Computed values

At the r2SCAN level, Y2RhSbO7 (space group Imma) (at a temperature of 600 K) shows a third-order force as a percentage of the second-order force for classical thermal displacements of 19, a percentage contribution of four-phonon processes to the scattering of heat-carrying phonons of 12 and a 100 × κC/(κP + κC) of 17.
According to r2SCAN, BaPd2Sn5 (space group Immm) has a ρ × λ (worst axis) of 31.3 ×10⁻¹⁶ Ω m².
At the LDA level, In2Al3P5 (space group I-4m2) shows a lowest zone-center optical phonon frequency (negative if imaginary) of 58.99 cm-1.
According to r²SCAN+rVV10, cubic ScSb(100) on a tetragonal Sr3Ti2O7(001) substrate (remark: this method failed a lab check: work of separation) has an ideal work of separation of 0.89 J/m2.
At the r²SCAN+rVV10 level, NdMnAsTe (space group Pmmn) (remark: 4f moments left out) shows a maximum magnetic moment on an individual atom of 4.00 Bohr magnetons, a magnetisation μ0M of 0.00 T and an E(lowest non-FM order) − E(FM) of -383 meV per magnetic atom.
According to r2SCAN, TiNi6Ga (space group P4/mmm) has a reflectance at a wavelength of 450 nm of 61 %, a reflectance at a wavelength of 550 nm of 64 %, a reflectance at a wavelength of 633 nm of 71 % and a reflectance at a wavelength of 650 nm of 72 %.
According to r²SCAN+U, the (101) Sr15HgCo8Nb8O48 surface (space group I-4) (treated as non-magnetic) has a surface energy γ of 1.75 J/m2.
At the r2SCAN level, NpBeP (space group P6_3/mmc) shows an unscreened Drude plasma energy of 2.39 eV, a lowest plasmon frequency of 16.54 eV, a solar-weighted absorptance of an optically thick sample of 49 %, a light transmittance τv of a 10 nm layer of 33 % and an avg. Im ε_inter for λ from 800 to 2500 nm of 31.
According to r2SCAN, CoAuS2 (space group P6_3/mmc) has a F_vib including zero-point energy at 50 K of 47 meV atom⁻¹, a F_vib including zero-point energy at 100 K of 43 meV atom⁻¹, a F_vib including zero-point energy at 200 K of 28 meV atom⁻¹, a F_vib including zero-point energy at 298 K of 5 meV atom⁻¹, a F_vib including zero-point energy at 600 K of -108 meV atom⁻¹ and a F_vib including zero-point energy at 1000 K of -316 meV atom⁻¹.
At the r2SCAN level, LiEu4B3N6 (space group Im-3m) shows a net spin moment of 2.00 μ_B/atom.
At the r2SCAN level, the (103) surface of Mn5FeAs4 (space group P-4m2) shows a surface energy γ of 0.70 J/m2.
According to MS2, BaMn2P2 (space group I4/mmm) has a volume of 20.6 Å³/atom. Experiment gives it a volume of 21.29 Å³/atom (diffraction).